First-principles data

When NiIrF6 in P-31c is calculated with r²SCAN+U, the magnetisation μ0M is 0.37 T. When VMo2Cr3 in Cmmm is calculated with DFT (r2SCAN), the magnetisation μ0M is 0.11 T and the spin polarisation P(EF) is -31 %. We ran DFT (r2SCAN) on V2MnCo3Ga2 in Pn-3m and found that its magnetisation μ0M is 0.25 T and its spin polarisation P(EF) is 100 %. We ran r²SCAN+rVV10 on Ba2NiPd in R3m and found that its magnetisation μ0M is 0.012 T and its spin polarisation P(EF) is -47 %. We ran r²SCAN+rVV10 on Rb3Ce3CrSe8 in R-3m and found that its magnetisation μ0M is 0.12 T and its spin polarisation P(EF) is 100 %. When C6H16CoN10O8 in P-1 is calculated with r²SCAN+rVV10, the magnetisation μ0M is 0.10 T. We ran DFT (r2SCAN) on Y5Pd2 in C2/c and found that its magnetisation μ0M is 0.019 T and its spin polarisation P(EF) is 12 %. We ran DFT (r2SCAN) on Fe7Ge4 in Cmcm and found that its magnetisation μ0M is 1.03 T and its spin polarisation P(EF) is -60 %. When Sc6PdIn2 in P-62m is calculated with DFT (r2SCAN), the magnetisation μ0M is 0.19 T and the spin polarisation P(EF) is 67 %. We ran DFT (r2SCAN) on Fe2MnAl in F-43m and found that its magnetisation μ0M is 1.87 T and its spin polarisation P(EF) is 21 %. In experiments on Fe2MnAl (Fm-3m), the saturation moment per atom is 0.33 μB (spontaneous magnetisation). We ran DFT (r2SCAN) on Sc7Au2Se2 in Imm2 and found that its magnetisation μ0M is 0.11 T and its spin polarisation P(EF) is 33 %. When Ca2FeRhSn4 in Amm2 is calculated with DFT (r2SCAN), the magnetisation μ0M is 0.15 T and the spin polarisation P(EF) is 2 %. We ran r²SCAN+U on BiGaCrO5 in C2/c and found that its magnetisation μ0M is 0.24 T and its spin polarisation P(EF) is 100 %. When HoCoFeCl7 in P-1 is calculated with r²SCAN+U+rVV10 (remark: 4f moments left out; the magnetic order is undecided), the magnetisation μ0M is 0.37 T and the min(E_non-FM) − EFM is -1 meV per magnetic atom. We ran r²SCAN+rVV10 on Na4La3CeSe8 in R-3m and found that its magnetisation μ0M is 0.026 T. When Ba2Ca6Pt in Fm-3m is calculated with DFT (r2SCAN), the magnetisation μ0M is 0.026 T and the spin polarisation P(EF) is -10 %.